| crystal | symmetry | system | observed | theory | result |
|---|---|---|---|---|---|
| monoclinic AgRuSbO6 | C2/c, #15 | - | - | DFT-r2SCAN | EFG V_zz (Sb) 5.40 ×10²¹ V/m²; η of the EFG at Sb 0.31; unsigned quadrupole coupling constant (QCC) of Sb 70.9 MHz; highest NQR transition frequency for Sb 20.9 MHz |
| triclinic Hg2SnGeAs3P | P1, #1 | - | - | DFT-HSE06 | mixing energy relative to Hg2SnGeP4 and Hg2SnGeAs4 in the I-4 structure 3.604 meV/atom |
| antiperovskite Ca3SnO | - | [111] axis strained uniaxially by -0.75% | unstrained Ca3SnO (Pm-3m): volume = 22.59 Å³/atom (diffraction) | HSE12s | cell volume per atom 22.4 A^3/atom |
| tetragonal Ca2CuF6 | P42/mnm, #136 | - | - | r2SCAN+U | net magnetization 0.11 μ_B/atom |